DFT results

Formula & Space group & Case & measured & Method & Remark & Result \\
\hline
Co$_2$PtNi$_2$Al$_5$ & No. 38 & - & - & GGA-PBEsol & - & lattice parameter a 2.916 Å; b-axis lattice constant 4.083 Å; lattice parameter c 20.38 Å; D$_{calc}$ 7.736 g cm⁻³; average distance from each atom to its closest neighbor 2.467 Å \\
KBaP & No. 216 & - & - & r²SCAN & - & lattice parameter a 7.636 Å; D$_{calc}$ 3.094 g cm⁻³; average distance from each atom to its closest neighbor 3.307 Å \\
VMo$_2$TaS$_8$ & No. 187 & - & - & rVV10 & - & lattice parameter a 3.256 Å; lattice parameter c 24.55 Å \\
Cr & Im-3m & Mn substituting for Cr, 1 in 32 & - & r²SCAN & doubtful: the cells may be in different spin or electronic states, so their differences needn't come from the stated change & lattice parameter a 2.961 Å; average distance from the dopant site to its 8 nearest neighbors 2.572 Å; relative change in mean atomic volume 14.64 % \\
La$_2$Ir$_4$GaAs$_3$ & No. 115 & - & - & r²SCAN & - & lattice parameter a 4.243 Å; lattice parameter c 10.32 Å \\
MgHfZnGa & No. 47 & +0.75% biaxial strain in the (010) plane & - & r²SCAN & - & lattice parameter a 3.920 Å; b-axis lattice constant 4.125 Å; lattice parameter c 4.328 Å; D$_{calc}$ 8.018 g cm⁻³; average distance from each atom to its closest neighbor 2.845 Å; shortest Zn nearest-neighbour distance 2.845 Å \\
C$_4$N$_5$S$_3$ & No. 2 & at 1 GPa & C4N5S3 (P-1): a = 4.446, b = 8.407, c = 9.671 Å (single crystal, 293 K, single-crystal X-ray diffraction, on the paper's own axes) & r2SCAN+D3(BJ) & - & lattice parameter a 4.075 Å; b-axis lattice constant 8.271 Å; lattice parameter c 9.740 Å; D$_{calc}$ 2.311 g cm⁻³; average distance from each atom to its closest neighbor 1.427 Å; shortest S nearest-neighbour distance 1.618 Å \\
K$_3$B$_6$O$_{10}$Cl (KBOC) & No. 160 & - & a = 10.062, c = 8.836 Å (X-ray diffraction) & vdW-DF2 & - & lattice parameter a 10.220 Å; lattice parameter c 8.980 Å \\
Mn$_3$Co$_5$ & No. 25 & - & - & GGA-PBEsol & - & lattice parameter a 2.420 Å; b-axis lattice constant 7.767 Å; lattice parameter c 4.250 Å; D$_{calc}$ 9.552 g cm⁻³; average distance from each atom to its closest neighbor 2.380 Å; shortest Co nearest-neighbour distance 2.370 Å \\
Ti$_4$CrAlN$_2$ & No. 187 & - & - & r²SCAN & - & lattice parameter a 2.966 Å; lattice parameter c 13.64 Å; D$_{calc}$ 4.768 g cm⁻³; average distance from each atom to its closest neighbor 2.260 Å; shortest nearest-neighbor distance 2.070 Å \\
WMoRuCu & No. 25 & at 5 GPa & - & r²SCAN & - & lattice parameter a 2.742 Å; b-axis lattice constant 4.327 Å; lattice parameter c 4.711 Å; D$_{calc}$ 13.20 g cm⁻³; average distance from each atom to its closest neighbor 2.659 Å; shortest W nearest-neighbour distance 2.690 Å \\
In$_4$NP$_2$As & No. 156 & - & - & r²SCAN & - & lattice parameter a 4.052 Å; lattice parameter c 13.34 Å; D$_{calc}$ 5.343 g cm⁻³; average distance from each atom to its closest neighbor 2.425 Å \\
CoNi & No. 187 & - & - & GGA-PBEsol & - & lattice parameter a 2.453 Å; lattice parameter c 3.990 Å \\
R-Nb2O5 & C2/m & +1.5% biaxial strain in the (100) plane & unstrained Nb2O5 (phase not stated): density 4.47 g/cm³ (theoretical (fully dense)) & HSE & - & lattice parameter a 12.67 Å; b-axis lattice constant 3.875 Å; lattice parameter c 4.037 Å; D$_{calc}$ 4.454 g cm⁻³; average distance from each atom to its closest neighbor 1.843 Å; shortest O nearest-neighbour distance 1.747 Å \\
Nb4AsP3 & Pmm2 & - & - & r²SCAN & - & lattice parameter a 3.363 Å; b-axis lattice constant 6.736 Å; lattice parameter c 11.55 Å \\
C$_{12}$H$_{14}$N$_4$O$_6$Zn & No. 2 & at 0.5 GPa & C12H14N4O6Zn (P-1): b = 6.469, c = 12.343 Å (single crystal, 273 K, single-crystal X-ray diffraction, on the paper's own axes) & r2SCAN+D3(BJ) & - & lattice parameter a 5.002 Å; b-axis lattice constant 6.261 Å; lattice parameter c 12.06 Å; D$_{calc}$ 1.872 g cm⁻³; average distance from each atom to its closest neighbor 1.177 Å; shortest Zn nearest-neighbour distance 2.097 Å \\
2H-tantalum disulfide & - & +3% biaxial strain in the (0001) plane & unstrained TaS2 (P63/mmc): a = 3.315 Å (powder X-ray diffraction); unstrained TaS2 (hexagonal, P63/mmc): density 6.86 g/cm³ & r2SCAN+D3(BJ) & - & lattice parameter a 3.419 Å; lattice parameter c 12.00 Å; D$_{calc}$ 6.700 g cm⁻³; average distance from each atom to its closest neighbor 2.493 Å; shortest Ta nearest-neighbour distance 2.493 Å; distance from Ta to its farthest first-shell neighbor 2.493 Å \\
LiTlSSe & C2 & Cl substituting for S, 1 in 10 & - & r²SCAN & - & lattice parameter a 8.316 Å; b-axis lattice constant 11.93 Å; lattice parameter c 5.783 Å; average distance from the dopant site to its 4 nearest neighbors 2.675 Å; relative change in mean atomic volume 1.216 % \\
Cu$_6$SnO$_8$ & No. 225 & at 1.5 GPa & - & r²SCAN & - & lattice parameter a 9.121 Å; D$_{calc}$ 5.496 g cm⁻³; average distance from each atom to its closest neighbor 1.929 Å; shortest Sn nearest-neighbour distance 2.214 Å; distance from Sn to its farthest first-shell neighbor 2.214 Å; volumetric strain -0.952 % \\
MgHg$_5$SeTe$_5$ & No. 156 & - & - & r²SCAN & - & lattice parameter a 4.586 Å; lattice parameter c 22.43 Å; D$_{calc}$ 7.089 g cm⁻³; average distance from each atom to its closest neighbor 2.797 Å; shortest Mg nearest-neighbour distance 2.706 Å; distance from Mg to its farthest first-shell neighbor 2.812 Å \\
MgLa$_2$CoO$_6$ & No. 148 & Rh$_\text{Co}$, 1 in 4 & - & r²SCAN & - & lattice parameter a 5.518 Å; lattice parameter c 13.23 Å; average distance from the dopant site to its 6 nearest neighbors 1.971 Å; relative change in mean atomic volume 1.675 % \\
CuGe$_2$P$_3$ & No. 9 & - & CuGe2P3 (phase not stated): density 4.318 g/cm³ & r²SCAN & - & lattice parameter a 6.533 Å; b-axis lattice constant 11.34 Å; lattice parameter c 6.549 Å; D$_{calc}$ 4.373 g cm⁻³; average distance from each atom to its closest neighbor 2.268 Å; conventional unit-cell parameter β 109.2 degrees \\
CsGdZnTe3 & Cmcm & - & a = 4.416, b = 16.715, c = 11.699 Å (153 K, X-ray diffraction, on the paper's own axes) & LAK & - & lattice parameter a 4.529 Å; b-axis lattice constant 17.142 Å; lattice parameter c 11.983 Å \\
Hf$_2$CrMn$_3$ & No. 166 & - & - & r²SCAN & doubtful & lattice parameter a 5.189 Å; lattice parameter c 11.98 Å; D$_{calc}$ 10.23 g cm⁻³; average distance from each atom to its closest neighbor 2.636 Å; shortest Hf nearest-neighbour distance 2.915 Å; distance from Hf to its farthest first-shell neighbor 3.161 Å \\
Au$_3$InGaSb & - & slab model of the (100) surface, about 8 Å thick (on the ordered crystal's own axes) & - & GGA-PBEsol & - & lattice parameter a 3.863 Å; b-axis lattice constant 8.148 Å; average distance from each atom to its closest neighbor 2.679 Å; separation of the outermost nuclei along the surface normal 7.088 Å \\
perovskite Ti$_3$AlC & - & - & a = 4.156 Å (powder) & r²SCAN & - & lattice parameter a 4.167 Å; D$_{calc}$ 4.191 g cm⁻³; average distance from each atom to its closest neighbor 2.256 Å; mean nearest-neighbour (NN) distance of aluminum for a coordination number of 12 2.946 Å \\
CsCl-type HfCo & - & - & a = 3.165 Å (primitive cubic, powder, mechanically alloyed) & r2SCANh & - & lattice parameter a 3.188 Å \\
IrGe & No. 62 & at 9 GPa & IrGe (Pnma): a = 5.6, b = 3.494, c = 6.287 Å (295 K, powder X-ray diffraction, on the paper's own axes) & r²SCAN & - & lattice parameter a 5.568 Å; b-axis lattice constant 3.434 Å; lattice parameter c 6.259 Å; D$_{calc}$ 14.70 g cm⁻³; average distance from each atom to its closest neighbor 2.464 Å; shortest Ge nearest-neighbour distance 2.464 Å \\
HfTe2 & P63mc & -0.8% biaxial strain in the (0001) plane & - & r2SCAN+D3(BJ) & - & lattice parameter a 3.938 Å; lattice parameter c 13.79 Å; D$_{calc}$ 7.777 g cm⁻³; average distance from each atom to its closest neighbor 2.872 Å; shortest Hf nearest-neighbour distance 2.870 Å; distance from Hf to its farthest first-shell neighbor 2.875 Å \\
Cs$_3$Sb$_2$Br$_9$ (cesium antimony bromide) & No. 164 & - & a = 7.902, c = 9.712 Å (layered vacancy-ordered perovskite, 300 K, powder XRD) & HSE & - & lattice parameter a 8.104 Å; lattice parameter c 9.871 Å \\
ordered Hf$_{0.2}$Zr$_{0.8}$SeTe & No. 156 & +3% uniaxial strain along [1-100] & - & r2SCAN+rVV10 & - & lattice parameter a 3.970 Å; lattice parameter c 32.28 Å; D$_{calc}$ 6.049 g cm⁻³; average distance from each atom to its closest neighbor 2.775 Å; shortest Te nearest-neighbour distance 2.867 Å; distance from Te to its farthest first-shell neighbor 2.948 Å \\
Bi12SiO20 & I23 & - & a = 10.104 Å (sillenite, single crystal) & vdW-DF2 & - & lattice parameter a 10.486 Å \\